Simulation summary

Ti3Mo3AgCu [R3] by PBEsol -> cell volume per atom 15.1 Å3/atom
Ge1 S2 Se6 Sn3 [P3m1, #156], -2.4% uniaxial strain along [1-100] by r²SCAN+D3(BJ)-ATM -> cell volume per atom 24.6 Å3/atom
O8 Sr6 Th1 [Fm-3m, #225] by r2SCAN -> cell volume per atom 18.5 Å3/atom
B2 La1 Os1 Rh1 [F222, #22] by r2SCAN -> cell volume per atom 15.3 Å3/atom
Ba1 In2 Mg3 [C2/m, #12] by r2SCAN -> cell volume per atom 29.1 Å3/atom
K1 Na1 Sc1 Te4 Y1 [P2/m, #10] by rev-vdW-DF2 -> cell volume per atom 32.4 Å3/atom
C4 In1 Sc1 Zr2 [Cmmm, #65] by r2SCAN -> cell volume per atom 13.2 Å3/atom
Ag2NpO4 [C2/m] by r2SCAN -> cell volume per atom 14.8 Å3/atom
Cu6 Ta7 [R-3m, #166], +1.5% biaxial strain in the (0001) plane by ADP (force field) -> cell volume per atom 15.9 Å3/atom
SrCa5Zn6 [Cmmm] by r2SCAN -> cell volume per atom 25.2 Å3/atom
CuAu-ordered copper indium telluride by PBEsol -> cell volume per atom 29.6 Å3/atom; vs expt.: CuInTe2 (I-42d): volume = 29.33 Å³/atom (diffraction)
ordered MgIn₀.₈Al₀.₂ [P4/mmm, #123] by r2SCAN -> cell volume per atom 22.0 Å3/atom
Br1 Cl1 Cs1 Cu1 [Cmcm, #63] by r²SCAN+rVV10 -> cell volume per atom 29.4 Å3/atom
Ba1 In1 Zn1 [P6₃/mmc, #194] by PET-OMAD-S (machine-learned potential) -> cell volume per atom 29.4 Å3/atom
Ag4CdGe2S7 [Cc] by r2SCAN -> cell volume per atom 22.7 Å3/atom; vs expt.: volume = 22.37 Å³/atom (diffraction)
B4 F28 Li4 Si3 [R3, #146] by r2SCAN -> cell volume per atom 14.8 Å3/atom